{"compound": "C15H8ClNO2", "space_group": "P-1, triclinic", "method": "r²SCAN+rVV10", "C–H nearest-neighbor distance [Å]": 1.08, "C–O nearest-neighbor distance [Å]": 1.23, "minimum C–C interatomic distance [Å]": 1.35, "C–N nearest-neighbor distance [Å]": 1.38, "C–Cl nearest-neighbor distance [Å]": 1.74}
{"compound": "fergusonite lutetium tantalate", "space_group": "C2/c, monoclinic", "system": "Fe replacing Ta, 1 in 4", "method": "HSE06", "remark": "doubtful: it includes the strain energy of another functional's geometry", "substitutional energy [eV]": 8.7}
{"compound": "Sc4SbTe3", "space_group": "Pmm2", "method": "r²SCAN+D3(BJ)-ATM", "D(E) averaged from about 0.2 eV below to about 0.2 eV above EF [states/eV per atom]": 0.565}
{"compound": "GaCdDy", "space_group": "P-62m, hexagonal", "method": "HSE06", "undoped thermopower S at 300 K with relaxation time inversely proportional to the DOS [uV/K]": 2, "undoped thermopower S at 600 K with relaxation time inversely proportional to the DOS [uV/K]": 5, "undoped thermopower S at 900 K with relaxation time inversely proportional to the DOS [uV/K]": 5}
{"compound": "P21/m MoTe2(001) on P21/m V2O5(001)", "method": "r²SCAN+rVV10 with HSE06 band edges", "remark": "this method failed a lab check: a barrier's change between two metals on one substrate", "ΦBn [eV]": 0.38, "ΦBp [eV]": 2.45}
{"compound": "BiCaBO4", "space_group": "C2/m, monoclinic", "method": "r2SCAN", "me* [m_e]": 0.70}
{"compound": "PdInGa", "space_group": "Pnma", "method": "r2SCAN", "Pd-site Vzz [×10²¹ V/m²]": -4.69, "asymmetry parameter of the electric field gradient at Pd": 0.55, "abs(CQ) for Pd [MHz]": 74.9, "maximum palladium nuclear quadrupole resonance (NQR) frequency [MHz]": 21.3, "In-site Vzz [×10²¹ V/m²]": 4.43, "asymmetry parameter of the electric field gradient at In": 0.72}
{"compound": "Ga2Ni4YCa2", "space_group": "C2/m, monoclinic", "method": "r2SCAN", "unscreened Drude ħω_p [eV]": 4.14, "minimum principal-axis bare plasma energy ħω_p,min [eV]": 3.06, "lowest plasmon excitation energy [eV]": 12.51, "Q_LSP (−ε′/ε″) at 633 nm": 0.35, "fraction of incident sunlight absorbed by an opaque specimen [%]": 38, "visible light transmittance of a 10 nm film [%]": 32}
{"compound": "Mn2Sc", "space_group": "Fd-3m, cubic", "method": "MACE-MPA-0 (machine-learned potential)", "lowest optical-branch frequency at the BZ center (negative for an imaginary mode) [cm^-1]": 94.37}
{"compound": "Nb6WPd", "space_group": "I4/mmm", "system": "Zr substituting for Nb (next to 12 Nb, 1 Pd and 1 W), 1 in 24", "method": "r2SCAN", "substitutional energy [eV]": 0.4}
{"compound": "PtMoZr2", "space_group": "P4/mmm, tetragonal", "method": "r2SCAN", "CIELAB lightness": 80, "CIE a*": -1, "colour coordinate b*": -2, "chroma in the CIE L*a*b* colour space": 2}
{"compound": "BaSi7N10", "space_group": "Pc, monoclinic", "system": "N-on-Si antisite, site 2a at 0.42 0.03 0.34", "method": "r²SCAN with HSE06 band edges", "remark": "further charges may be stable", "number of unpaired electrons in the +1 charge state": 0.00, "number of unpaired electrons in the -1 charge state": 0.00, "number of unpaired electrons in the -2 charge state": 1, "number of unpaired electrons in the -3 charge state": 2}
{"compound": "Au5Ag2Mn", "space_group": "I4/mmm, tetragonal", "method": "r2SCAN", "calculated Eg [eV]": 0.0}
{"compound": "MoYB4", "space_group": "Pbam, orthorhombic", "system": "missing Mo atom, in the growth that favours it most", "method": "r²SCAN with HSE06 band edges", "remark": "further charges may be stable", "defect formation energy ΔHD,q (q = -1, EF = EV) [eV]": 4.04, "defect formation energy ΔHD,q (q = -2, EF = EV) [eV]": 4.14, "defect formation energy ΔHD,q (q = -3, EF = EV) [eV]": 4.84, "defect formation energy ΔHD,q (q = -4, EF = EV) [eV]": 6.01}
{"compound": "ZnLiNa3TeO6", "space_group": "C2, monoclinic", "method": "r2SCAN", "E_f [eV atom⁻¹]": -1.8}
{"compound": "Mg3Se2S", "space_group": "Cc, monoclinic", "system": "Li replacing Mg, site 4a at 0.02 0.42 0.01", "method": "DD-RSH-CAM", "remark": "further charges may be stable", "(0/+) donor level above the valence band [eV]": 0.56, "(0/+) donor level below the conduction band [eV]": 4.25, "(-/0) acceptor level above the valence band [eV]": 1.31, "(-/0) acceptor level below the conduction band [eV]": 3.50}
{"compound": "a-ZrO2/Pd3Au interface", "method": "r²SCAN with HSE06 band edges", "remark": "a learned potential made the glass; doubtful", "ΦBp [eV]": 2.93}
{"compound": "Ti8ON7", "space_group": "Fm-3m, cubic", "method": "r2SCAN", "average Ti vibrational frequency ωav [cm^-1]": 263, "average O vibrational frequency ωav [cm^-1]": 390, "average N vibrational frequency ωav [cm^-1]": 540}
{"compound": "Cu2Eu2CaO6", "space_group": "C2/c, monoclinic", "method": "r2SCAN", "atomic volume [Å³ per atom]": 13, "expt.": "volume = 12.38 Å³/atom (diffraction)"}
{"compound": "cubic barium bismuthate", "space_group": "Fm-3m, cubic", "method": "r2SCAN", "atomic volume [Å³ per atom]": 17, "expt.": "volume = 16.90 Å³/atom (diffraction)"}
{"compound": "YBiSe3", "space_group": "P21/m", "method": "r²SCAN+rVV10 shifted to the HSE06 gap", "calculated excess of the optical onset over the energy gap [eV]": 0.10, "E_onset (direct absorption, α = 10/μm) [eV]": 2.46, "direct optical absorption coefficient α at λ = 589 nm [per μm]": 1.2, "photovoltaic efficiency limit of a 0.5 μm film from direct optical transitions [%]": 20.5}
{"compound": "6H-perovskite Ru2LaBa3O9", "method": "r2SCAN", "atomic volume [Å³ per atom]": 16}
{"compound": "cesium nonachlorodibismuthate (Cs3Bi2Cl9)", "space_group": "P-3m1, trigonal", "method": "r²SCAN+rVV10 and r²SCAN", "Frohlich constant for electrons": 3.64, "electron polaron binding energy Ep [meV]": 82, "electron polaron effective mass [m_e]": 1.3, "dimensionless Fröhlich hole–phonon coupling constant": 7.70, "⟨ħω_LO⟩ [meV]": 21}
{"compound": "HgP2", "space_group": "Pna21", "system": "temperature: 300, bands: hse06, carriers: holes, doping: 19", "method": "strained cells' stresses (r²SCAN+rVV10)", "longitudinal modulus used as AMSET input [GPa]": 110}
{"compound": "Nb4ZnLi3O12", "space_group": "P1, triclinic", "method": "r2SCAN", "resistivity–mean free path product along the worst axis [×10⁻¹⁶ Ω m²]": 44.8}
{"compound": "SrAu6Si2", "space_group": "P4/mmm", "method": "r2SCAN", "ωp [eV]": 5.21, "root-mean-square Fermi velocity [×10⁵ m/s]": 8.49, "bulk resistivity × electron mean free path [×10⁻¹⁶ Ω m²]": 16.2, "lowest plasma frequency ωp [eV]": 4.04, "ωp,max [eV]": 5.71, "resistivity × MFP along the best axis [×10⁻¹⁶ Ω m²]": 13.9}
{"compound": "Sr2CuCrO3S", "space_group": "P4/nmm", "system": "at 300 K", "method": "r2SCAN", "lattice thermal conductivity κL of an individual 100 nm crystallite along the a axis [W/(m K)]": 2.3, "κL along b in a single 100 nm grain [W/(m K)]": 2.3, "κL ∥ c (within one 100 nm grain) [W/(m K)]": 0.82}
{"compound": "AlNi5Si2", "space_group": "Pbam, orthorhombic", "method": "r2SCAN", "mean Ni Bader volume [Å^3]": 11.7, "mean Al Bader volume [Å^3]": 4.5, "mean Si Bader volume [Å^3]": 11.8}
{"compound": "NH6CuSe2O6Cl", "space_group": "Pnma, orthorhombic", "method": "r²SCAN+U", "energy above the convex hull [meV/atom]": 45, "volumetric mass density [g cm⁻³]": 3.14}
{"compound": "AuPd4Mg3", "space_group": "Pmmm, orthorhombic", "method": "r2SCAN", "ε2 at 0.5 eV excluding the intraband (Drude) term": 79, "ε2 at 0.75 eV excluding the intraband (Drude) term": 37, "ε2 at 1 eV excluding the intraband (Drude) term": 24, "ε2 at 1.25 eV excluding the intraband (Drude) term": 25, "ε2 at 1.5 eV excluding the intraband (Drude) term": 20, "ε2 at 2 eV excluding the intraband (Drude) term": 15}
{"compound": "Cu3CrSe4", "space_group": "I-42m", "method": "r2SCAN", "Cr–Se nearest-neighbor distance [Å]": 2.35, "Cu–Se nearest-neighbor distance [Å]": 2.39}
{"compound": "TiNbMoAl5", "space_group": "P4/mmm", "method": "PET-OMat-S (machine-learned potential)", "lowest optical-branch frequency at the BZ center (negative for an imaginary mode) [cm^-1]": 114.1}